| Crystal | Space group | Functional | Volume [Å^3/atom] | observed |
|---|---|---|---|---|
| tetragonal GaAuLa$_2$ | P4/mmm | DFT (r2SCAN) | 27 | - |
| zinc-blende gallium(III) nitride | - | DFT-PBEsol | 11 | GaN (P63mc): volume 11.52 Å³/atom (diffraction) |